- barium silver hafnium sulfide (BaAg₂HfS₄) [#23]: r²SCAN+rVV10 average net Bader charge per Ag atom 0.36 e, average net Bader charge per Ba atom 1.54 e, average net Bader charge per Hf atom 2.13 e, average net Bader charge per S atom -1.10 e
- francium lithium gadolinium bromide (Fr₂LiGdBr₆) [#225]: r²SCAN+rVV10 size of the spin moment per gadolinium atom with spin-orbit interaction included 6.94 μ_B, total spin magnetic moment with spin-orbit coupling 6.97 μB per formula unit
- cesium copper thorium telluride (CsCuThTe₃) [#63]: r²SCAN+rVV10 incompressibility 25 GPa
- ordered In₀.₅Ga₀.₅As [#156]: revPBE0 calculated E_gap 1.03 eV; vs lab value: In0.5Ga0.5As (alloy, F-43m): band gap = 0.81 eV
- potassium tin chloride (KSn₂Cl₅) [#140], free holes: HSE06+SOC maximum S²σ/τ at 300 K 15 ×10¹⁰ W/(m K² s), maximum S²σ/τ at 600 K 21 ×10¹⁰ W/(m K² s), maximum S²σ/τ at 900 K 22 ×10¹⁰ W/(m K² s)
- gamma-magnesium hydride [#60], (010)-oriented surface: r²SCAN+rVV10 surface energy γ 0.67 J/m2
- BaSc4O6 [Cmcm]: hybrid DFT (HSE06) calculated E_gap 0.00 eV
- CaPdIn intermetallic [#62]: linear response in r²SCAN electron-phonon coupling constant λ 0.297
- Bi2MnFeO6 [P1]: r²SCAN+U modulus of elasticity in shear 51.6 GPa, modulus of elasticity in tension 132 GPa, Poisson's ratio σ 0.28, volumetric mass density 8.24 g/cm³, bulk modulus B 91.1 GPa, A^U 1.1
- ZrTaW₄ intermetallic [#186]: hybrid DFT (HSE06) enthalpy of formation -0.03 eV atom⁻¹
- Al7 P1 Sb6 [#119]: PET-OMAD-S (machine-learned potential) softest optical mode frequency at q = 0 (negative if unstable) 42.77 cm^-1, κl,avg (300 K) 20.62 W/m-K, κL (⊥ c, 300 K) 23.92 W/m-K, lattice thermal conductivity (κxx + κyy + κzz)/3 at 300 K with one isotope per element 20.91 W/m-K
- Be4 Po1 Se3 [#25]: r²SCAN+rVV10 enthalpy of formation -0.69 eV atom⁻¹
- Ba1 O6 Sr1 Ta1 Tl1 [#216]: DFT-PBEsol electron effective mass 0.36 m_0
- Ba₈AuBi₅ intermetallic [#82]: r²SCAN+rVV10 electron effective mass 1.40 m_0
- Sr₄RhAg₂ intermetallic [#12]: DFT (r2SCAN) bare conduction-electron plasma energy Ep 2.96 eV, smallest principal Drude plasma energy ħω_p 2.73 eV, lowest plasmon energy ħω_pl 7.63 eV, plasmonic quality factor −ε1/ε2 at 633 nm 0.59, solar-weighted absorptance of an optically thick sample 41 %, visible light transmittance of a 10 nm film 44 %
- K2Ce(PO4)2 [I41/amd], on the r2SCAN structure: CAM-B3LYP calculated minimum vertical gap between the valence and conduction bands 6.31 eV; vs lab value: K2Ce(PO4)2 (P21/c): band gap = 2.46 eV (optical absorption)
- CaReN3 [C2/c]: DFT (r2SCAN) average net Bader charge per Ca atom 1.58 e, average net Bader charge per Re atom 2.34 e, average net Bader charge per N atom -1.31 e
- AgGa4Sn [C2/m]: DFT (r2SCAN) second-order elastic constant C46 1.2 GPa
- rock-salt scandium antimonide [#225]: r²SCAN+rVV10 plasma frequency ωp 2.72 eV, √⟨v_F²⟩ 7.06 ×10⁵ m/s, ρλ 47.6 ×10⁻¹⁶ Ω m²
- Ca3TaO6 [C2/m]: DFT (r2SCAN) saturation magnetic polarisation Js 0.085 T, electron spin polarisation at εF -100 %
- Br2 Cl4 Po1 Rb2 [#87]: hybrid DFT (HSE06) calculated E_gap 3.65 eV
- Al2 Mg1 Se3 Te1 [#160]: AFQMC on cohesion (against r²SCAN+rVV10) cohesive energy correction ΔE_coh from AFQMC -0.09 eV atom⁻¹
- Mg₆RhPd intermetallic [#139]: DFT (r2SCAN) width of the hyperbolic region 0.00 eV, mean imaginary dielectric constant ε₂ due to interband transitions at wavelengths of 800 to 2500 nm 39
- Pd7Ag3 [C2/m]: DFT (r2SCAN) average net Bader charge per Pd atom -0.06 e, average net Bader charge per Ag atom 0.15 e